{"formula": "non-crystalline Si0.58Mg0.42O1.03N0.36", "xc": "r²SCAN+rVV10", "remark": "a learned potential made the glass", "material density [g/cc]": 2.81}
{"formula": "hexagonal MoNi5", "sg": "P-62m", "xc": "PET-OMat-S (machine-learned potential)", "volume [Å^3/atom]": 11.5}
{"formula": "FePd4Ni4", "sg": "I4/mmm", "case": "+1.5% biaxial strain in the (110) plane", "xc": "r²SCAN", "lattice strain Δd/d0 of the (110) planes [%]": -1.922}
{"formula": "RbYCuBr6", "sg": "P1", "xc": "r²SCAN+rVV10", "magnetization M [μB/atom]": 0.00}
{"formula": "hexagonal LaPdCd", "sg": "P-62m", "xc": "r²SCAN", "elastic shear modulus [GPa]": 24, "elastic modulus [GPa]": 66}
{"formula": "hexagonal PbNb3S6", "sg": "P6_3/mcm", "case": "(10-10) slab, outermost layer NbS2, subsurface PbNbS2", "xc": "r²SCAN", "mean tensile surface stress (τ11 + τ22)/2 [N/m]": 0.0}
{"formula": "titanium(IV) oxide-II", "sg": "Pbcn", "case": "+2.4% uniaxial strain along [010]", "expt.": "unstrained TiO2 (P42/mnm): volume = 10.38 Å³/atom (diffraction)", "xc": "GFN1-xTB (tight binding)", "volume [Å^3/atom]": 9.3}
{"formula": "beta-gallium sesquioxide", "case": "hydrogen interstitial", "xc": "HSE06", "remark": "at or just beyond a band edge in HSE06", "E(−1/+1) - E_VBM [eV]": 4.40, "E_CBM - E(−1/+1) [eV]": -0.21}
{"formula": "trigonal WSn2SSe5", "sg": "P3m1", "xc": "rVV10", "remark": "without LO-TO splitting", "highest-frequency Γ mode without LO–TO splitting [1/cm]": 306}
{"formula": "LaAgOTe", "sg": "P4/nmm", "xc": "TASK", "calculated difference between the minimum direct gap and the fundamental gap with the TASK functional [eV]": 0.09}
{"formula": "skippenite (Bi2Se2Te)", "case": "bismuth-site arsenic, 1 in 14", "xc": "r²SCAN", "remark": "doubtful: it includes the strain energy of another functional's geometry", "substitution energy E_sub [eV]": 0.88}
{"formula": "rhombohedral AuCrTe2", "sg": "R-3m", "case": "(11-20) slab, 9.9 Å film", "xc": "r²SCAN", "magnetization M [μB/atom]": 0.76}
{"formula": "orthorhombic Ba3Mg4Ge4", "sg": "Immm", "xc": "r²SCAN", "avg. Bader charge (Ba) [e]": 1.13, "avg. Bader charge (Mg) [e]": 1.42, "avg. Bader charge (Ge) [e]": -2.27}
{"formula": "GeO2", "sg": "Pa-3", "expt.": "GeO2 (rutile, P42/mnm): band gap = 4.68 eV", "xc": "AM05", "calculated energy gap [eV]": 1.23}
{"formula": "Mg11Rh2", "sg": "I-43m", "xc": "r²SCAN", "interband contribution to ε2 at 3 eV": 11, "interband contribution to ε2 at 5 eV": 2.8}
{"formula": "cubic RhSbSe", "sg": "P2_13", "case": "free holes", "xc": "r²SCAN + spin-orbit coupling", "remark": "The undoped crystal's own electrons and holes change the coefficient by 10 μV/K or more up to 10¹⁹ per cm³ at 900 K, and the second set's often at heavier doping and lower temperature too. Those values hang on the gap, and on giving electrons and holes the same relaxation time. r2SCAN usually makes a gap too narrow. HSE06 gives these bands a gap of 1.13 eV", "thermoelectric power at room temperature and a carrier density of 1e+18 cm⁻³ [uV/K]": 546, "thermoelectric power at room temperature and a carrier density of 1e+19 cm⁻³ [uV/K]": 350, "thermoelectric power at room temperature and a carrier density of 1e+20 cm⁻³ [uV/K]": 177, "thermoelectric power at room temperature and a carrier density of 1e+21 cm⁻³ [uV/K]": 58}